crystal	space group	case	measured	functional	remark	theoretical band-gap energy [eV]
LuAg2Cd	Fm-3m	-	-	r2SCAN meta-GGA	-	0.0
monoclinic ordered Mg0.5Zn0.5InAsSe	Pm	-	-	SOGGA	-	0.3
tetragonal Fe3 Si2 W1	P4/mmm	-	-	DFT-LDA	-	0.0
tetragonal C1 Hf3 N3 Zr1	P4/mmm	-	-	GGA-PBEsol	-	0.0
ZrPdCu2	Cmcm	-	-	r2SCAN meta-GGA	-	0.0
AgPN2	I-42d	-	-	DD-r2SCANH with spin-orbit coupling	-	3.8
tetragonal ordered MgSe0.5Te0.5	I-42d	at 1.5 GPa	-	HLE16	-	3.6
orthorhombic La1 P3 Y2	Immm	-	-	HSE06 hybrid DFT	-	0.0
As2 Ba1 Ir1 Ru1	-	(100) surface slab, approximately 8 Å thick, with Co on the outermost Ru sites	-	HSEsol	-	0.0
tetragonal Nb1 Rh2 Zn1	P4/mmm	-	-	HISS	-	0.0
monoclinic Na2 Rb2 Te4 Th1	C2/m	-	-	HSE06 hybrid DFT	-	2.1
tetragonal La1 Nb2 Ru3	P4/mmm	biaxial ε∥ = +0.8%, (100) plane	-	HSE06 hybrid DFT	-	0.0
rhombohedral ordered Hg0.5Zn0.5Se	R3m	-	-	LAK	-	0.4
LaGeAl	P63/mmc	-	LaGeAl (body-centred tetragonal, LaPtSi type, I41md): band gap = 0 eV (metallic, no gap)	vdW-DF-cx	-	0.0
orthorhombic Cs1 F6 Hg1 Zn1	Imma	-	-	HSE06 hybrid DFT	-	0.0
orthorhombic Al3 O6 Y1	Pmc21	-	-	HSE06 hybrid DFT	-	6.2
monoclinic Hf1 S6 Sn1 V1	Cm	ultrathin sheet, 1-layer slab	-	HSE06+D3(BJ)	-	1.1
monoclinic Ba1 In2 P2	P21/m	-	-	HSE06 hybrid DFT	-	0.9
EuGdAgTe3	P21/m	-	-	HSE06 hybrid DFT	-	0.7
Na2Ru(OH)6	P-3	-	-	HSE06 hybrid DFT	-	2.3
Nb2RuIrO8	Imm2	-	-	AM05	-	0.0
orthorhombic F1 Ge1 La1 N2	Cmcm	-	-	evGW0@r2SCAN	-	3.0
monoclinic Hg3 S2 Se1 Tl6	C2/m	-	-	r2SCAN+rVV10	-	0.0
trigonal Ba3 F14 Sr1 Zn3	P31m	-	-	PBEsol+D3	-	5.2
CdCO3·H2O	C2/c	-	-	HSE06 hybrid DFT	-	4.7
tetragonal La2 Na2 O10 Ti3	I4/mmm	-	band gap = 3.5 eV (powder)	GW (G0W0@r2SCAN)	-	4.1
hexagonal Bi3 Fe1 Zr5	P-62m	-	-	r2SCAN meta-GGA	-	0.0
monoclinic vanadium(III) oxyfluoride (VOF)	P2/m	-	-	HSE06 hybrid DFT	-	1.7
LaCoC2	Cc	(010) surface, 10.8 Å film	-	AM05	doubtful: the gap is so narrow that the bands may be crossed or inverted	0.1
trigonal Cd1 Mg2 O3	P-3m1	-	-	HSE06 hybrid DFT	-	3.6
cubic Cu2 In1 Mg1	Fm-3m	-	-	HSE06 hybrid DFT	-	0.0
monoclinic Cl6 Cu2 K2 Pd1	C2/m	-	-	HSE06 hybrid DFT	-	1.8